Q: What does r2SCAN give for cubic Gd₃InN (space group #221)?
A: The ε″ (interband, 3 eV) is 11 and the ε″ (interband, 5 eV) is 7.4.

Task: estimate the PBEsol result for InAu2Sb (space group R-3m) (+1.6% uniaxial strain along [1-100]).
Answer: minimum optical phonon frequency ω_min at the Γ point (imaginary modes negative) 77.65 1/cm

Q: What does r²SCAN+U give for triclinic ZnVP₂O₇ (space group #2)?
A: The density of states effective mass for electrons is 0.53 m0, the effective density of states in the conduction band at 300 K is 9.8e+18 cm⁻³, the spacing of the two lowest conduction bands in the spin channel of the CBM is 1.49 eV, the DOS effective mass m*_DOS (holes) is 35 m0, the VB effective density of states at 300 K is 5.2e+21 cm⁻³ and the VB1–VB2 splitting in the spin channel of the VBM is 0.04 eV.

Task: estimate the r²SCAN with HSE06 band edges result for O vacancy in orthorhombic LaInO3 (space group Pnma) (site 4c at 0.46 0.25 0.61) (remark: further charges may be stable).
Answer: spectral width of the emission at T = 300 K (h⁺ capture, initial q = +1) 0.57 eV

Task: estimate the r2SCAN result for monoclinic ReN₂ (space group #14).
Answer: elastic stiffness C46 36.2 GPa

Task: estimate the r2SCAN result for monoclinic PdV₂O₆ (space group #15).
Answer: ε(0) 10.3

Task: estimate the r2SCAN result for orthorhombic Ag₃CrO₆ (space group #36).
Answer: average QTAIM charge of Ag 1.05 e, average QTAIM charge of Cr 2.14 e and average QTAIM charge of O -0.88 e

Q: What does r2SCAN give for tetragonal Pt₂Si (uniaxial [001] strain of +2%, laterally clamped)?
A: The minimum optical phonon frequency ω_min at the Γ point (imaginary modes negative) is 123.2 1/cm, the ab-plane electron-phonon resistivity at 300 K is 4.873 μΩ cm, the phonon-limited electrical resistivity ρc at 300 K is 3.614 μΩ cm, the EPC constant λ is 0.256 and the electron mean free path at 300 K is 33.36 nm.
In experiments on Pt2Si (I4/mmm), the resistivity is 35.2 μΩ cm (film, 295 K, four-point probe).

Q: What does r²SCAN+rVV10 with HSE06 band edges give for Vac_Ag in trigonal AgScP₂Se₆ (space group #163) (at the chemical potential limit most favorable to the defect) (remark: From another starting structure this defect rearranged the whole cell, so a lower form exists, its energies are upper limits, and its levels may be wrong)?
A: The formation energy (EF = Eg/2) is -0.65 eV.

Task: estimate the r2SCAN result for tetragonal CuAg₂Au (space group #99).
Answer: 400–700 nm absorption cross section per volume of a sphere in water in the small-particle limit 35 μm²/μm³ and 700–1350 nm absorption cross section per volume of a sphere in water in the small-particle limit 0.72 μm²/μm³

Task: estimate the LDA result for tetragonal ordered HfGe₀.₅Si₀.₅O₄ (space group #115) ((001) biaxial strain, ε∥ = +1.5%, ε⊥ = 0).
Answer: mh* (harmonic average over directions) 3.402 m0

Q: What does r2SCAN give for La2RhIn6Sn2 (space group P4/mmm)?
A: The DOS(EF) (with SOC) is 0.38 per eV per atom.